Calculated properties

1. AgInTeSe (Cc), Fe replacing In (Fe_In), at the defect's most favorable μ limit: r2SCAN+rVV10 with HSE06 band edges ΔE_f(q = 0) with the Fermi energy at the VBM 0.49 eV, ΔE_f(q = -1) with the Fermi energy at the VBM 1.26 eV, ΔE_f(q = -2) with the Fermi energy at the VBM 3.12 eV
2. Sn2Cd3Hg3Se2Te6 (P1): DFT-r2SCAN reciprocal of the direction-averaged inverse hole effective mass 0.472 m_e
3. Se2S (C2), Cl replacing S (Cl_S): DFT-HSE06 (0/+) defect level above the top of the valence band 0.51 eV, donor ionization energy (0/+) 1.54 eV, acceptor ionization energy (-/0) 1.33 eV, (-/0) defect level below the bottom of the conduction band 0.72 eV
4. InSe(0001) [P-6m2] deposited on LaOCl(001): r2SCAN+rVV10 with HSE06 band edges VBO (film − the substrate) 2.34 eV, CBO (film − the substrate) -2.16 eV
5. Li3CoO3 (P-1): r2SCAN+U net magnetic moment μ 0.00 μ_B/atom
6. Li2Fe2SiO6 (C222): r2SCAN+U shifted to the HSE06 gap direct absorption edge (α = 1 μm⁻¹) 4.55 eV, calculated energy difference ΔE (absorption onset minus band gap) 0.08 eV, direct absorption edge (α = 10 μm⁻¹) 4.66 eV, direct absorption coefficient at 589 nm 0.00 per μm, ideal solar conversion efficiency of a 0.5 micron thick PV cell without phonon-assisted absorption 0.0 %
7. ScNb2C2 (C2/c): DFT-r2SCAN average Sc Bader charge 1.60 e, average Nb Bader charge 1.18 e, average C Bader charge -1.98 e
8. stannite-type CuMn2InSe4 (I-42m): vdW-DF-C09 maximum local spin moment 4.435 μ_B
9. BiIrS (P213): r2SCAN shifted to the HSE06 gap n_∞ 4.14, optical dielectric constant 17.2, real refractive index (589 nm) 6.05, direct absorption edge (α = 1 μm⁻¹) 1.76 eV, calculated energy difference ΔE (absorption onset minus band gap) 0.36 eV, direct absorption edge (α = 10 μm⁻¹) 1.85 eV
10. Lu2Fe9Ga (P-6m2): DFT-r2SCAN modulus of rigidity (G) 70 GPa, modulus of elasticity 178 GPa
11. Ba2SrYSe4 (P2/m): r2SCAN+rVV10 elastic modulus c44 44.8 GPa, elastic modulus c55 43.2 GPa, elastic modulus c66 31.7 GPa, elastic modulus c15 -15.9 GPa, elastic modulus c25 17.1 GPa, elastic modulus c35 -0.7 GPa
12. hexagonal Pd2Ge: DFT-r2SCAN cell volume per atom 15.1 A^3/atom
13. MgTi35 (P-6m2), dilute Mg solute: DFT (LDA) solution energy E_sol of the solute 0.50 eV, dopant solution energy at the solubility limit 0.50 eV, volume change per dopant atom 2.6 Å^3, solute-vacancy binding energy 0.07 eV
14. Li3CrH2O2 (Cmmm): DFT-r2SCAN AFM ordering temperature (T_N) 67 K, mean-field ordering temperature 230 K, Curie–Weiss temperature -234 K, magnon band width 39 meV, highest magnon speed 16 km/s, velocity of the slowest spin waves 3.8 km/s
15. BaSr3Co4O12 (P1): r2SCAN+U valence-band hole effective mass at an angle of 7° to a 5.7 m_e, hole effective mass along a direction 8° from [011] 7.1 m_e, hole effective mass along a direction 30° from [01−1] 13 m_e
16. CuCNS (P63mc): PET-OMat-S (machine-learned potential) cell volume per atom 17.5 A^3/atom [lab value: CuCNS (Pbca): volume = 16.53 Å³/atom (diffraction)]
17. CaIn2SnO6 (R3), at 12 GPa: DFT-PBEsol wavenumber of the lowest-lying optical phonon at the Brillouin zone centre (negative if imaginary) 137.5 1/cm
18. MoS2 (molybdenum disulphide) (P6_3/mmc), holes: r2SCAN+SOC peak τ-scaled power factor σS²/τ at 900 K 29 ×10¹⁰ W/(m K² s)
19. CeMg2Ni9 (R-3m), (0001) surface, ending in half a plane of Ni over Mg: DFT-r2SCAN average surface stress (f_xx + f_yy)/2 (positive in tension) 1.2 N/m
20. Sr2PdZrO6 (P2_1/c): DFT-r2SCAN n-type DOS effective mass 2.3 m_e, CB effective density of states at 300 K 8.7e+19 per cm³, energy separation between the two lowest conduction bands 0.00 eV, hole effective mass 3.8 m_e, DOS effective mass m*_DOS (holes) 9.6 m_e, effective DOS N_v (T = 300 K) 7.5e+20 per cm³
21. CrAl4Si2 (Cmcm): DFT-r2SCAN heat of formation 0.07 eV per atom
22. Ca6Zn2Sn (Immm), 119Sn Mössbauer spectrum: DFT-r2SCAN mean IS (vs. CaSnO3 or SnO2) 1.90 mm/s
23. Ba3NiRu2O9 (P63/mmc), (0001) surface, ending in half a plane of Ni over BaO3: r2SCAN+U calculated band gap at the surface 0.92 eV
24. ordered NiGe0.125Si0.875 (P-1), at a temperature of 600 K: DFT-r2SCAN (remark: metallic, and in good metals electrons carry most of the heat; the lattice part leaves out scattering by electrons, so may be too high) κ_L,a 3.9 W/(m·K), κ_L along b 3.8 W/(m·K), lattice thermal conductivity along the c axis 3.8 W/(m·K)
25. Mg4CuAg2 (R-3m): DFT-r2SCAN electron occupation of the 3d subshell per copper atom 9.9, Cu 3d-band center vs. E_F (occupied states) -3.04 eV, electron occupation of the 4d subshell per silver atom 9.9, Ag 4d-band center vs. E_F (occupied states) -5.56 eV
26. Ba2HfTiO6 (P4mm), at a temperature of 600 K: DFT-r2SCAN cubic force at classical thermal amplitudes (% of harmonic) 19, four-phonon percentage of the total scattering rate of heat-carrying phonons 13, percentage of κ_lat carried by phonon coherences 16
27. chalcopyrite beryllium silicon nitride, (110) biaxial strain, ε = +1%: DFT-r2SCAN cell volume per atom 8.5 A^3/atom [lab value: unstrained BeSiN2 (Pna21): volume = 8.36 Å³/atom (diffraction)]
28. Na2FeAtO6 (P21/c): r2SCAN+U effective mass of holes at 4° to the ab-plane normal 0.78 m_e, hole effective mass along b 1.6 m_e, valence-band hole effective mass at an angle of 4° to a 1.7 m_e
29. PbZrO4 (I4_1/a): DFT-r2SCAN percentage change in lattice constant a for a volume change of 1% 0.26, % change in c per 1% change in cell volume 0.48
30. Hf6C5 (C2/m): DFT-r2SCAN modulus of rigidity (G) 166 GPa, modulus of elasticity 394 GPa
31. SrAgO2 (C2/m): TM cell volume per atom 15.4 A^3/atom
32. Cs2YbCl4 (I4/mmm): r2SCAN+rVV10 n-type DOS effective mass 0.43 m_e, CB effective density of states at 300 K 7e+18 per cm³, energy separation between the two lowest conduction bands 0.35 eV, DOS effective mass m*_DOS (holes) 36 m_e, effective DOS N_v (T = 300 K) 5.4e+21 per cm³, VB1–VB2 splitting 0.00 eV